First-principles data

Au5Rb [No. 191] by r2SCAN -> atomic volume 22.0 Å³/atom; vs measured: volume 21.30 Å³/atom (diffraction)
Ca2CdPBi [No. 36] by r2SCAN -> atomic volume 27.1 Å³/atom
aluminum arsenite [No. 148] by r²SCAN+rVV10 -> atomic volume 12.3 Å³/atom
AgMn2Hf3 [No. 123] by r²SCAN+rVV10 -> atomic volume 16.8 Å³/atom
Cd3Sn3STe5 [No. 8] by PET-OMAD-S (machine-learned potential) -> atomic volume 27.8 Å³/atom
LaBi3O4Br4 [Amm2] by r²SCAN+rVV10 -> atomic volume 21.0 Å³/atom
TiTh2N4 [No. 64] by r2SCAN -> atomic volume 13.9 Å³/atom
Pt5SiSb [No. 123] by r2SCAN -> atomic volume 16.1 Å³/atom
Li2InSbBr6 [R-3] by r²SCAN+rVV10 -> atomic volume 31.4 Å³/atom
Th2N2Te [No. 139] by r2SCAN -> atomic volume 22.2 Å³/atom; vs measured: volume 21.81 Å³/atom (diffraction)
alpha-VBiPbO5, at 5 GPa by r2SCAN -> atomic volume 14.2 Å³/atom
ThCe2S5 [No. 62] by r2SCAN -> atomic volume 23.9 Å³/atom
Ag5Tl2F12 [No. 2] by r2SCAN -> atomic volume 14.8 Å³/atom
GaNiTa [No. 187] by r2SCAN -> atomic volume 14.1 Å³/atom
PdSi [F-43m] by PET-OMat-S (machine-learned potential) -> atomic volume 20.2 Å³/atom; vs measured: PdSi (Pnma): volume 14.65 Å³/atom (diffraction)
PbSrTl2O6 [No. 146] by r2SCAN -> atomic volume 15.1 Å³/atom
AgCuHgGeSe4 [Ama2], +2.4% uniaxial strain along [100] by CHGNet 0.3.0 (machine-learned potential) -> atomic volume 25.8 Å³/atom
PdCu2Tl3F9 [No. 164] by r2SCAN -> atomic volume 14.3 Å³/atom
BiRhCo [No. 194] by r²SCAN+rVV10 -> atomic volume 15.7 Å³/atom
Zn2Ag2Y3 [No. 12] by r2SCAN -> atomic volume 22.3 Å³/atom
BiIn2As [No. 122] by r²SCAN+rVV10 -> atomic volume 32.6 Å³/atom
Au8AlGe2 [Immm] by r2SCAN -> atomic volume 18.1 Å³/atom
Ti2PtAs2 [P63/mmc] by r2SCAN -> atomic volume 17.2 Å³/atom
TiZrSi [No. 139] by PET-OMAD-S (machine-learned potential) -> atomic volume 17.2 Å³/atom
SrLa5Zn4 [P4/mmm] by r2SCAN -> atomic volume 30.5 Å³/atom
Pd2Co2Hf3Si5 [No. 25] by BEEF-vdW -> atomic volume 16.7 Å³/atom
AgTmTe2 [No. 113] by r²SCAN+rVV10 -> atomic volume 28.3 Å³/atom
Mg2SiTe4 [No. 121] by r²SCAN+rVV10 -> atomic volume 33.9 Å³/atom
Bi2S3 [R-3c], -0.8% uniaxial strain along [0001] by rSCAN -> atomic volume 27.7 Å³/atom; vs measured: unstrained Bi2S3 (Pnma): volume 24.91 Å³/atom (diffraction)
Ti5PtO12 [No. 22] by r²SCAN+U -> atomic volume 11.6 Å³/atom
NiPd2Ge4 [No. 166] by PBEsol -> atomic volume 16.2 Å³/atom
MgSiO3 [R3c], at 6 GPa by rMS-RPBEl -> atomic volume 8.4 Å³/atom; vs measured: MgSiO3 (Pbca) at ambient pressure: volume 10.42 Å³/atom (diffraction)